When GaBPSb (space group P3m1) is calculated with DFT (PBEsol), the lattice constant a is 3.742 Å, the lattice constant c is 6.268 Å, the density is 5.097 g/cm³, the mean distance to the nearest neighbour is 2.148 Å, the shortest distance from P to its first shell of neighbours is 1.982 Å and the longest distance from P to its first shell of neighbours is 1.982 Å.
We ran DFT (PBEsol) on antifluorite Li<sub>2</sub>Te (space group Fm-3m) and found that its lattice constant a is 6.448 Å, its density is 3.506 g/cm³, its mean distance to the nearest neighbour is 2.792 Å, its shortest distance from Te to its first shell of neighbours is 2.792 Å and its longest distance from Te to its first shell of neighbours is 2.792 Å. Experimentally, it has a = 6.504 Å (antifluorite) and a density of 3.39 g/cm³ (fluorite, X-ray).
When GaSrGeH (space group P3m1) is calculated with DFT (PBEsol), the lattice constant a is 4.199 Å, the lattice constant c is 4.861 Å, the density is 5.168 g/cm³ and the mean distance to the nearest neighbour is 2.111 Å.
We ran DFT (PBEsol) on the rubidium lanthanum oxide RbLaO<sub>2</sub> (space group R-3m) (under 7.5 GPa pressure) and found that its lattice constant a is 3.635 Å, its lattice constant c is 18.54 Å, its density is 6.021 g/cm³, its mean distance to the nearest neighbour is 2.513 Å, its shortest distance from O to its first shell of neighbours is 2.402 Å and its longest distance from O to its first shell of neighbours is 2.402 Å. Experiment gives RbLaO2 (R-3m) at ambient pressure a = 3.739, c = 19.64 Å (diffraction).
When the scandium indium nitride ScInN<sub>2</sub> (space group P4/mmm) is calculated with DFT (PBEsol), the lattice constant a is 3.214 Å, the lattice constant c is 4.600 Å, the density is 6.564 g/cm³, the mean distance to the nearest neighbour is 2.272 Å, the shortest distance from N to its first shell of neighbours is 2.272 Å and the longest distance from N to its first shell of neighbours is 2.300 Å.
We ran DFT (PBEsol) on the Sr-Ag compound SrAg<sub>5</sub> (space group P6/mmm) and found that its lattice constant a is 5.615 Å, its lattice constant c is 4.580 Å, its density is 8.325 g/cm³ and its mean distance to the nearest neighbour is 2.878 Å. In experiments on it, a = 5.67, c = 4.62 Å (hexagonal, x-ray diffraction) and the density is 8.16 g/cm³ (hexagonal).
We ran DFT (PBEsol) on 3R-AlCuO<sub>2</sub> and found that its lattice constant a is 2.851 Å, its lattice constant c is 16.93 Å, its density is 5.124 g/cm³, its mean distance to the nearest neighbour is 1.869 Å, its shortest distance from Cu to its first shell of neighbours is 1.856 Å and its longest distance from Cu to its first shell of neighbours is 1.856 Å. Measurements on it find a = 2.856, c = 16.94 Å (295 K, powder X-ray diffraction) and a density of 5.06 g/cm³ (delafossite).
We ran DFT (PBEsol) on Na2Zn3Te4 (space group P-43m) and found that its lattice constant a is 6.432 Å.
We ran DFT (r2SCAN) on B8 AlAs and found that its lattice constant a is 3.751 Å and its lattice constant c is 5.934 Å.
We ran DFT (PBEsol) on Al<sub>3</sub>AsSb<sub>2</sub> (space group P3m1) (-1.5% [0001] uniaxial strain) and found that its lattice constant a is 4.263 Å, its lattice constant c is 10.26 Å, its density is 4.106 g/cm³, its mean distance to the nearest neighbour is 2.557 Å, its shortest distance from Al to its first shell of neighbours is 2.452 Å and its longest distance from Al to its first shell of neighbours is 2.646 Å.
When In<sub>2</sub>CS (space group R3m) is calculated with DFT (PBEsol), the lattice constant a is 3.791 Å, the lattice constant c is 19.80 Å, the density is 5.535 g/cm³, the mean distance to the nearest neighbour is 2.266 Å and the shortest distance between two atoms is 2.147 Å.
When AsAl<sub>3</sub>B<sub>2</sub>N<sub>6</sub> (space group P3m1) is calculated with rev-vdW-DF2, the lattice constant a is 2.920 Å, the lattice constant c is 15.46 Å, the density is 3.804 g/cm³ and the mean distance to the nearest neighbour is 1.738 Å.
We ran DFT (PBEsol) on body-centered cubic Li and found that its lattice constant a is 3.435 Å, its density is 0.569 g/cm³ and its mean distance to the nearest neighbour is 2.975 Å. When it is measured, a = 3.49 Å (bcc) and the density is 0.533 g/cm³ (bcc, 293 K).
When the hafnium titanium oxide HfTiO<sub>4</sub> (space group C2/m) is calculated with DFT (PBE), the lattice constant a is 12.73 Å, the lattice constant b is 3.881 Å and the lattice constant c is 6.848 Å.
When the Ta-Ir-Co compound TaIrCo<sub>2</sub> (space group P4/mmm) is calculated with DFT (PBEsol), the lattice constant a is 3.721 Å, the lattice constant c is 3.666 Å, the density is 16.06 g/cm³ and the mean distance to the nearest neighbour is 2.612 Å.